Simulation summary

With HSE06, we obtain for CsMgNbO4 (F-43m) a calculated band gap of 5.55 eV. With HSE06, we obtain for Zr₄Ni₄Cu₃In₃Sn (R3m, No. 160) a calculated band gap of 0.00 eV. Calculations on B1 lead(II) telluride (based on the r²SCAN-rVV10 crystal structure) with HSE06 with spin-orbit coupling yield a calculated band gap of 0.19 eV. In the lab, PbTe (Fm-3m) shows a band gap of 0.19 eV (rock salt, 4 K, earlier experiment). Calculations on ZrTe3O8 (Ia-3) with HSE06 yield a calculated band gap of 5.08 eV. Calculations on Ge(NH₃)₂F₄ (P2₁/c, No. 14) with r2SCAN+rVV10 yield a calculated band gap of 6.68 eV. With HSE06, we obtain for D022 niobium trialuminide (under uniaxial strain of -1.5% in the [100] direction, other dimensions fixed) a calculated band gap of 0.00 eV. Measurements on unstrained NbAl3 (phase not stated) find a band gap of 0 eV (metallic, no gap). With r2SCAN+rVV10, we obtain for K₃Ac₃SnS₈ (R3̄m, No. 166) a calculated band gap of 1.22 eV. With SCAN+rVV10, we obtain for NbPt₆Sn (P4/mmm, No. 123) a calculated band gap of 0.00 eV. With HSE06, we obtain for InW₃O₉ (P6mm, No. 183) a calculated band gap of 0.00 eV. With HSE06, we obtain for TbTe (Fm-3m) (-1% biaxial strain in the (110) plane) a calculated band gap of 0.00 eV. Calculations on CdCN₂ (cadmium carbodiimide) (R3̄m, No. 166) (+3.6% shear deformation between [112̄0] and [0001]) with HSE06 yield a calculated band gap of 3.56 eV. With optPBE-vdW, we obtain for ZrSnSe₂Te₂ (C2/m, No. 12) a calculated band gap of 0.00 eV. With HSE06, we obtain for La6As2Te3Se (C2/m) a calculated band gap of 0.00 eV. Calculations on Ag₂In₂STe₃ (C2, No. 5) with TASK yield a calculated band gap of 1.18 eV. Calculations on CsRb₂Pb₂Br₇ (C2/m, No. 12) with HSE06 yield a calculated band gap of 2.60 eV. Calculations on CdZn₃Ge₄N₈ (P1, No. 1) with r2SCAN+rVV10 yield a calculated band gap of 2.03 eV. Calculations on ordered Rb₂Se₀.₅Te₀.₅ (R3̄m, No. 166) with evGW0@r2SCAN yield a calculated band gap of 3.62 eV. With HSE06, we obtain for DyAsO (Imm2) (remark: 4f levels left out) a calculated band gap of 0.00 eV. With HSE06, we obtain for the (101̄1) AgCu₂Sn₄ surface (R3̄m, No. 166) (7.4 Å thick) a calculated band gap of 0.00 eV. Calculations on SrSnTeSe (Pmm2) with HSE06 yield a calculated band gap of 0.69 eV. With PBEsol+D3, we obtain for Li₂HgCl₃I (P1, No. 1) a calculated band gap of 2.32 eV. With HSE06, we obtain for PbCo₃(P₂O₇)₂ (P2₁/c, No. 14) a calculated band gap of 4.80 eV. Calculations on 8H-carborundum (P6₃mc, No. 186) with HSE06 yield a calculated band gap of 2.66 eV. In experiments on it, the band gap is 2.86 eV (8H, indirect, exciton gap). With HSE06, we obtain for FeAu₂ (I4/mmm, No. 139) a calculated band gap of 0.00 eV. With revPBE0, we obtain for Zn7MgSe7Te (P3m1) a calculated band gap of 2.23 eV. Calculations on C₁₀H₉ClN₂O (P1̄, No. 2) with HSE06 yield a calculated band gap of 4.00 eV. Calculations on Mn₂SiTe₄ (P4̄m2, No. 115) with HSE06 yield a calculated band gap of 0.97 eV. Calculations on CaSn3Te4 (Pm-3m) with HSE06 yield a calculated band gap of 0.18 eV. Calculations on In2Po3 (Imm2) with r2SCAN+rVV10 yield a calculated band gap of 0.00 eV. With r²SCAN, we obtain for Zr₂Cu₂Au (P4/mbm, No. 127) a calculated band gap of 0.00 eV. Calculations on GeScSbSe (P3m1, No. 156) with HSE06+D3(BJ) yield a calculated band gap of 0.75 eV. Calculations on LaCoGa₅ (P4/mmm, No. 123) with HSE03 yield a calculated band gap of 0.00 eV.